Simulation summary

Ca2CrTiO6 in P2_1/c | r²SCAN+U | NN Cr–O separation: 1.88 angstrom | NN Ti–O separation: 1.93 angstrom | NN Ca–O separation: 2.34 angstrom
Zr6AuIn in Pm-3 | r²SCAN | average net Bader charge per Zr atom: 0.66 e | average net Bader charge per Au atom: -2.35 e | average net Bader charge per In atom: -1.61 e
C16H12Br2N4O in Fdd2 | r²SCAN+rVV10 shifted to the HSE06 gap | threshold energy for direct absorption of 1 per micrometer: 3.90 eV | calculated optical absorption onset relative to E_g: 0.11 eV | threshold energy for direct absorption of 10 per micrometer: 3.90 eV | coefficient of direct absorption for 589 nm light: 0.00 per μm | limiting efficiency of a 0.5-micrometre-thick solar cell based on the direct absorption spectrum: 0.1 %
PtAu2Al6 in Immm | r²SCAN | per-atom electron population of the occupied Pt(5d) states: 9.0 | occupied Pt 5d band center relative to the Fermi level: -4.52 eV | per-atom electron population of the occupied Au(5d) states: 9.5 | occupied Au 5d band center relative to the Fermi level: -6.20 eV | per-atom electron population of the occupied Al(3p) states: 2.1 | occupied Al 3p band center relative to the Fermi level: -3.78 eV
Li3Mn3RhS8 in R-3m | r²SCAN | volume: 16.9 Å³/atom
ScCu2 in Imma | HSE06 | formation energy from the elements: -0.21 eV per atom
matlockite-type SrClF, H interstitial defect, under the most favorable growth conditions for the defect | r²SCAN with HSE06 band edges (remark: further charges may be stable) | formation energy at the VBM for charge state +1: -1.17 eV | formation energy at the VBM for charge state 0: 3.33 eV | formation energy at the VBM for charge state -1: 7.85 eV
NiAs-type CrSe, (20-21)-oriented surface | r²SCAN+rVV10 | workfunction: 4.39 eV
BiAsSe3, neutral As on the Se site (next to 3 As and 3 Bi) in a sheet, calculated in a cell of 45 atoms | r²SCAN | calculated largest gap near E_F: 0.963 eV | calculated electronic gap between occupied and empty levels: 0.000 eV
Y3Cu4Ge4 in Immm | r²SCAN | bulk modulus K: 106 GPa
Zr4IrCu3 in R-3m | r²SCAN | imaginary part of the dielectric constant due to interband transitions at 3 eV: 8.4 | imaginary part of the dielectric constant due to interband transitions at 5 eV: 11
Au6In5 in Cmmm | r²SCAN | nearest-neighbour spacing d(Au–Au): 2.66 angstrom | NN Au–In separation: 2.77 angstrom
Sr2InNbO6 in Fm-3m | r²SCAN+D3(BJ)-ATM | volume: 13.6 Å³/atom [experiment: Sr2InNbO6 (P21/c): volume 13.35 Å³/atom (diffraction)]
Au3In4 in Cmmm | PBEsol | lowest optical phonon frequency at Γ (imaginary shown as negative): 30.69 1/cm
NdNiIn in P-62m | r²SCAN | bulk modulus K: 84 GPa
Al5NAs2Sb2 in R3m | PBEsol | mean density of states in a window of roughly ±0.2 eV centred on E_F: 0.125 states/eV per atom
TiTaAlC in P6_3mc | LDA | volume: 13.6 Å³/atom
Mg2ZnN2 in C2/m, temp. 300 K | r²SCAN | median free path of the heat carriers: 87 nm | median speed of heat-carrying phonons: 3.8 km s⁻¹ | median heat-carrier lifetime: 19 ps
Ca2Ge3O8 in C2/m, O interstitial | r²SCAN with HSE06 band edges | ε(2+/+) − E_v: 0.65 eV | E_c − ε(2+/+): 4.41 eV | ε(+/0) − E_v: 1.43 eV | donor ionization energy (+/0): 3.63 eV | ε(0/2-) − E_v: 3.51 eV | E_c − ε(0/2-): 1.55 eV
ZrCr2/SiGe(110) metal-semiconductor junction | r²SCAN | interfacial energy γ: -0.29 J m-2
CdPb4S5 in I4/mmm | GW (G0W0 from HSE06) | calculated band-gap energy: 1.35 eV
TmFeO3 in P63cm | r²SCAN+U and PBEsol+U | ε(0): 15.5
YAs/CdTe(001) metal-semiconductor junction | r²SCAN | interfacial energy γ: -0.02 J m-2
Cr2N in Pbcn | r²SCAN | shear modulus μ: 127 GPa | modulus of elasticity in tension: 300 GPa | Poisson coefficient: 0.18 | density ρ: 6.26 g/cm³ | inverse volume compressibility: 157 GPa | universal anisotropy: 0.29 [experiment: Cr2N (P-31m): density 6.51 g/cm³ (X-ray density), bulk modulus 275 GPa (powder, synchrotron X-ray diffraction in a diamond anvil cell); Cr2N (hexagonal, P-31m): Young's modulus 313.8 GPa]